Crystal, Symmetry, Case, Method, Remark, Result, measured
Sr2MgWN4, Pmmn, -, r²SCAN, -, linear pressure coefficient of Eg 20.5 meV/GPa; computed volumetric deformation potential of the energy gap -2.00 eV; computed logarithmic volume derivative of the minimum direct bandgap -2.27 eV; bulk modulus (K) 97.2 GPa, -
Ba2BiAlO6, Fm-3m, p-type carriers, r2SCAN+SOC, "The undoped crystal's own electrons and holes change the coefficient by 10 μV/K or more up to 10¹⁸ per cm³ at 300 K, up to 10²⁰ at 600 K and up to 10²⁰ at 900 K, and the second set's often at heavier doping and lower temperature too. Those values, of which some even have their sign reversed, hang on the gap, and on giving electrons and holes the same relaxation time. r2SCAN usually makes a gap too narrow. HSE06 gives these bands a gap of 1.24 eV", maximum PF/τ at 300 K 32 ×10¹⁰ W/(m K² s); maximum PF/τ at 600 K 56 ×10¹⁰ W/(m K² s); maximum PF/τ at 900 K 66 ×10¹⁰ W/(m K² s), -
BaSm2CuO5, Pnma, -, GGA-PBEsol, -, V/N 14.1 Å3/atom, volume 14.42 Å³/atom (diffraction)
Ta2NbGa, P4/mmm, -, r²SCAN, -, mean Bader basin volume V_Bader of Ta 17.6 Å^3; mean Bader basin volume V_Bader of Nb 16.6 Å^3; mean Bader basin volume V_Bader of Ga 16.9 Å^3, -
GdScO3, Pnma, -, r2SCAN+rVV10, -, magnetic moment 0.00 μ_B/atom, -
Ca4Al6O12Te, I-43m, at 600 K, r²SCAN, -, median free path ℓ of the phonons that carry heat 1.4 nm; median velocity of the phonons responsible for heat conduction 2.4 km/s; τ_median of heat-conducting phonons 0.62 ps, -
PdTeBr2, P-1, -, HSE, -, computed direct band gap 1.57 eV, -
ordered GaSb0.25P0.75, Amm2, -, Boltzmann equation in r2SCAN+rVV10, -, "r2SCAN BTE coherent share of κ_lat at 300 K 0.27 %; anisotropy factor κ_lat(max)/κ_lat(min) at T = 300 K from the BTE with the r2SCAN meta-GGA 1.33; lattice thermal conductivity along the least conductive direction at 300 K (BTE, r2SCAN) 24.95 W m-1 K-1; average phonon linewidth-to-frequency ratio at 300 K from the Boltzmann transport equation with r2SCAN 0.66 %; direction-averaged lattice thermal conductivity κL at 300 K from dispersion-corrected r2SCAN 28.22 W m-1 K-1", -
Li2AgBiBr6, R3, "biaxial ε∥ = +1%, (0001) plane", HSE12s, -, computed direct band gap 4.034 eV, -
ScMn6Si6, P6/mmm, -, r²SCAN, -, modulus of elasticity in shear 127 GPa; elastic modulus (E) 303 GPa, -
L12 Ni3Sn, -, "biaxial ε∥ = +3%, (001) plane", PET-MAD-S 1.6 (machine-learned potential), -, lowest ω_opt(Γ) (< 0 if imaginary) 130.9 cm-1, -
Hf2Ru5B4, Pbam, -, r²SCAN, -, orbital-resolved DOS at EF for Hf 5d (eV⁻¹ per Hf atom) 0.38; orbital-resolved DOS at EF for Ru 4d (eV⁻¹ per Ru atom) 0.53; orbital-resolved DOS at EF for B 2p (eV⁻¹ per B atom) 0.21, -
La3Ge3Si2, Cmcm, -, r²SCAN, -, La 5d orbital occupancy per atom 2.2; La 5d-band center vs. EF (occupied states) -2.31 eV; La 4f orbital occupancy per atom 0.2; La 4f-band center vs. EF (occupied states) -1.54 eV; Ge 4s orbital occupancy per atom 1.3; Ge 4s-band center vs. EF (occupied states) -8.69 eV, -
Hg7Cu, I4/mmm, -, GGA-PBEsol, -, DOS within ~0.2 eV of EF 0.344 states/eV per atom, -
Sc3Ni8Zn, R3m, -, r²SCAN, -, shortest Ni–Ni bond length 2.37 Å; dNN(Sc–Ni) 2.71 Å; dNN(Ni–Zn) 2.74 Å, -
AgHgCdInS4, I-4, -, r2SCAN+rVV10, -, E_f -0.52 eV/atom, -
Ba5P4, Cmce, -, HSE06+SOC, -, "S (undoped, τ ∝ 1/DOS, 900 K) 764 μV K⁻¹", -
TaFeCoAl, F-43m, -, r²SCAN, -, V/N 13.0 Å3/atom, -
CaZrO3, Cmcm, p-type carriers, r2SCAN+SOC, -, "S (300 K, doping 1e+18 cm⁻³) 697 μV K⁻¹; S (300 K, doping 1e+19 cm⁻³) 499 μV K⁻¹; S (300 K, doping 1e+20 cm⁻³) 310 μV K⁻¹; S (300 K, doping 1e+21 cm⁻³) 160 μV K⁻¹", -
TiTaN, P4/mmm, -, RPA@r2SCAN, -, E_f -1.10 eV/atom, -
Ba2YInTe5, Cmc21, -, r²SCAN, -, density 5.54 g cm⁻³; energy relative to competing phases -1 meV/atom; crystal binding energy relative to isolated atoms 4.01 eV/atom, -
Tl2Ag2ThTe4, C2/m, -, r2SCAN+rVV10 shifted to the HSE06 gap, -, refractive index along the c axis at 589 nm 3.97; refractive index nb at 589 nm 3.98; refractive index along a* (λ = 589 nm) 4.07, -
Ti2NiOsSb2, I-42d, -, r²SCAN, -, average net Bader charge per Ti atom 1.42 e; average net Bader charge per Ni atom -0.89 e; average net Bader charge per Os atom -1.53 e; average net Bader charge per Sb atom -0.21 e, -
Lu2Co(SO4)2(TeO3)2, P-1, -, r2SCAN+U, -, ratio of bulk to shear moduli (K/G) 1.59; speed of sound (longitudinal) 3.95 km/s; shear sound velocity 2.31 km/s; average acoustic velocity 2.56 km/s; θD 315 K; κ_min 0.81 W m-1 K-1, -